Simulation summary

| compound | space group | case | measured | theory | remark | result |
|---|---|---|---|---|---|---|
| Ca2N2I | C2/c | - | - | r2SCAN | - | cell length a 14.94 angstrom; lattice constant b 4.108 angstrom; unit-cell edge length c 6.687 angstrom; density 3.880 g/cm3; average nearest-neighbor distance 2.074 angstrom; β (conventional cell) 101.3 degrees |
| 2H-WS2 | P63/mmc | at 4.5 GPa | WS2 (2H, P63/mmc) at ambient pressure: a = 3.15, c = 12.27 Å; WS2 (C7, P63/mmc) at ambient pressure: density 7.5 g/cm³ | r2SCAN+D3(BJ) | - | cell length a 3.135 angstrom; unit-cell edge length c 11.83 angstrom; density 8.178 g/cm3; average nearest-neighbor distance 2.392 angstrom; distance from sulfur to the closest atom in its first coordination shell 2.392 angstrom; largest S–ligand distance in the first coordination shell 2.392 angstrom |
| lanthanum indium fluoride (LaInF₆) | No. 225 | O incorporated on the F sublattice (O_F), 1 in 24 | - | r2SCAN | - | cell length a 8.829 angstrom; ⟨dNN⟩ (dopant site, 2-fold coordination) 2.248 angstrom; volume change per atom 0.533 % |
| AgSe₂O₅ | No. 15 | -3% biaxial strain in the (001) plane | - | r2SCAN+D3(BJ) | - | cell length a 11.95 angstrom; lattice constant b 5.411 angstrom; unit-cell edge length c 7.628 angstrom; density 4.952 g/cm3; average nearest-neighbor distance 1.750 angstrom; distance from selenium to the closest atom in its first coordination shell 1.674 angstrom |
| delta-Sb₂Te | - | -1.5% uniaxial strain along [11-20] | unstrained Sb2Te (P-3m1): a = 4.272, c = 17.633 Å | r2SCAN+D3(BJ) | - | cell length a 4.306 angstrom; unit-cell edge length c 17.91 angstrom; density 6.495 g/cm3; average nearest-neighbor distance 2.969 angstrom; distance from tellurium to the closest atom in its first coordination shell 2.992 angstrom; largest Te–ligand distance in the first coordination shell 3.163 angstrom |
| Li₂Nb₂Se₃S | No. 156 | +3% uniaxial strain along [11-20] | - | HSE06 | - | cell length a 3.461 angstrom; unit-cell edge length c 13.31 angstrom; density 5.539 g/cm3; average nearest-neighbor distance 2.567 angstrom; distance from niobium to the closest atom in its first coordination shell 2.503 angstrom; largest Nb–ligand distance in the first coordination shell 2.619 angstrom |
| MnPd5Si | P4/mmm | - | - | PBEsol | - | cell length a 3.892 angstrom; unit-cell edge length c 6.749 angstrom; density 9.993 g/cm3; average nearest-neighbor distance 2.510 angstrom; distance from silicon to the closest atom in its first coordination shell 2.413 angstrom; largest Si–ligand distance in the first coordination shell 2.413 angstrom |
| CTe₂ | No. 60 | at 0.5 GPa | - | r2SCAN+D3(BJ) | - | cell length a 6.400 angstrom; lattice constant b 8.180 angstrom; unit-cell edge length c 7.530 angstrom; density 4.503 g/cm3; average nearest-neighbor distance 1.904 angstrom; distance from carbon to the closest atom in its first coordination shell 1.904 angstrom |
| C₂Br₄ | No. 14 | at 2 GPa | - | HSE06+D3 | - | cell length a 5.447 angstrom; lattice constant b 7.989 angstrom; unit-cell edge length c 7.534 angstrom; density 3.968 g/cm3; average nearest-neighbor distance 1.687 angstrom; mean distance between the Br site and its first-shell neighbors 1.863 angstrom |
| gallium aluminum nitride (GaAlN₂) | No. 31 | -1.5% biaxial strain in the (001) plane | - | r2SCAN | - | cell length a 3.098 angstrom; lattice constant b 5.368 angstrom; unit-cell edge length c 5.128 angstrom; density 4.857 g/cm3; average nearest-neighbor distance 1.882 angstrom; distance from gallium to the closest atom in its first coordination shell 1.921 angstrom |
| GeSiN₂O | No. 9 | - | - | r2SCAN | - | cell length a 9.125 angstrom; lattice constant b 5.632 angstrom; unit-cell edge length c 4.985 angstrom; β (conventional cell) 90.76 degrees |
| Fe | Fm-3m | - | a = 3.591 Å (γ, fcc, 295 K); Fe (cubic): density 7.87 g/cm³ | PBEsol | - | cell length a 3.408 angstrom; density 9.375 g/cm3; average nearest-neighbor distance 2.410 angstrom; distance from iron to the closest atom in its first coordination shell 2.410 angstrom; largest Fe–ligand distance in the first coordination shell 2.410 angstrom |
| intermetallic Zn₃PtSn₈ | No. 221 | - | - | r2SCAN | - | cell length a 6.630 angstrom; density 7.641 g/cm3; average nearest-neighbor distance 2.843 angstrom |
| palladium gallium phosphide (Pd₅GaP) | No. 123 | Al incorporated on the Ga sublattice (Al_Ga), 1 in 4 | - | r2SCAN | - | cell length a 3.898 angstrom; unit-cell edge length c 6.786 angstrom; ⟨dNN⟩ (dopant site, 12-fold coordination) 2.760 angstrom; volume change per atom -0.158 % |
| europium gold zinc germanide (EuAuZn₂Ge) | No. 42 | - | - | PBEsol | - | cell length a 5.892 angstrom; lattice constant b 5.918 angstrom; unit-cell edge length c 11.02 angstrom; density 9.544 g/cm3; average nearest-neighbor distance 2.662 angstrom; average distance from Eu to its 16 nearest neighbors 3.335 angstrom |
| intermetallic TaRh₂ | No. 65 | - | - | r2SCAN | - | cell length a 3.917 angstrom; lattice constant b 12.01 angstrom; unit-cell edge length c 3.813 angstrom; density 14.32 g/cm3; average nearest-neighbor distance 2.691 angstrom; distance from rhodium to the closest atom in its first coordination shell 2.658 angstrom |
| ilmenite NiTiO₃ | - | -0.5% uniaxial strain along [0001] | unstrained NiTiO3 (R-3): a = 5.03, c = 13.79 Å, density 5.097 g/cm³ | HSE06 | not the ground state | cell length a 5.029 angstrom; unit-cell edge length c 13.71 angstrom; density 5.127 g/cm3; average nearest-neighbor distance 1.896 angstrom; distance from titanium to the closest atom in its first coordination shell 1.858 angstrom; largest Ti–ligand distance in the first coordination shell 2.087 angstrom |
| intermetallic Ni₂TaAl | No. 225 | - | a = 5.949 Å (Cu2MnAl type) | OFR2 | - | cell length a 5.920 angstrom |
| scandium gold selenide (Sc₄AuSe₃) | No. 13 | - | - | r2SCAN | - | cell length a 6.845 angstrom; lattice constant b 7.788 angstrom; unit-cell edge length c 6.619 angstrom |
| C₄H₄I₂ZnN₂ | No. 74 | at 6 GPa | - | rVV10 | - | cell length a 7.088 angstrom; lattice constant b 7.463 angstrom; unit-cell edge length c 12.33 angstrom; density 4.067 g/cm3; average nearest-neighbor distance 1.465 angstrom; distance from carbon to the closest atom in its first coordination shell 1.082 angstrom |
| intermetallic YInAl₂ | No. 123 | - | - | PBEsol | - | cell length a 4.367 angstrom; unit-cell edge length c 4.282 angstrom; density 5.240 g/cm3; average nearest-neighbor distance 3.058 angstrom; average distance from Y to its 12 nearest neighbors 3.068 angstrom |
| Ca3ZrSi2O9 | P21/c | - | - | PBE | - | cell length a 7.431 angstrom; lattice constant b 10.303 angstrom; unit-cell edge length c 10.505 angstrom; angle between the a and c axes 91.17 degrees |
| intermetallic Pd₂Ga | No. 62 | - | a = 5.493, b = 4.064, c = 7.814 Å (diffraction, on the paper's own axes) | vdW-DF-cx | - | cell length a 5.479 angstrom; lattice constant b 4.055 angstrom; unit-cell edge length c 7.795 angstrom |
| Mn5Ga2Ge | I-4m2 | -1% biaxial strain in the (001) plane | - | PBEsol | not the ground state | cell length a 3.676 angstrom; unit-cell edge length c 14.34 angstrom; density 8.339 g/cm3; average nearest-neighbor distance 2.550 angstrom; distance from manganese to the closest atom in its first coordination shell 2.537 angstrom; largest Mn–ligand distance in the first coordination shell 2.607 angstrom |
| yttrium scandium aluminum nitride (YSc₂AlN₄) | No. 166 | at 9 GPa | - | HSE06 | - | cell length a 3.137 angstrom; unit-cell edge length c 30.61 angstrom; density 4.999 g/cm3; average nearest-neighbor distance 2.192 angstrom; distance from aluminum to the closest atom in its first coordination shell 2.120 angstrom; largest Al–ligand distance in the first coordination shell 2.120 angstrom |
| intermetallic Nb₃W₂Mo₂ | No. 166 | - | - | r2SCAN | - | cell length a 4.539 angstrom; unit-cell edge length c 19.47 angstrom; density 12.02 g/cm3; average nearest-neighbor distance 2.756 angstrom |
| scandium indium telluride (ScInTe₃) | No. 36 | -4.5% uniaxial strain along [100] | - | HSE06+D3 | - | cell length a 4.097 angstrom; lattice constant b 22.33 angstrom; unit-cell edge length c 7.120 angstrom; density 5.531 g/cm3; average nearest-neighbor distance 2.789 angstrom; distance from tellurium to the closest atom in its first coordination shell 2.732 angstrom |
| Ni₄SnSiO₈ | No. 216 | - | - | HSE06 | - | cell length a 8.307 angstrom; density 5.904 g/cm3; average nearest-neighbor distance 1.862 angstrom; distance from nickel to the closest atom in its first coordination shell 2.007 angstrom; largest Ni–ligand distance in the first coordination shell 2.147 angstrom |
| CsCl-type TlI | - | - | a = 4.2 Å (CsCl type, 298 K) | revPBE+D3 | D3 may have made this false | cell length a 4.345 angstrom |
| Er₂CdS₄ spinel | - | - | a = 11.19 Å (spinel) | HSE06+D3 | - | cell length a 11.022 angstrom |
| calcium silver antimonide (CaAgSb) | No. 187 | - | - | r2SCAN | - | cell length a 4.689 angstrom; unit-cell edge length c 12.31 angstrom; density 5.732 g/cm3; average nearest-neighbor distance 2.923 angstrom |
| Ag2Te3Mo3O16 | C2 | - | b = 11.296 Å (293 K, X-ray diffraction, on the paper's own axes) | r2SCAN | - | cell length a 10.34 angstrom; lattice constant b 11.28 angstrom; unit-cell edge length c 7.423 angstrom |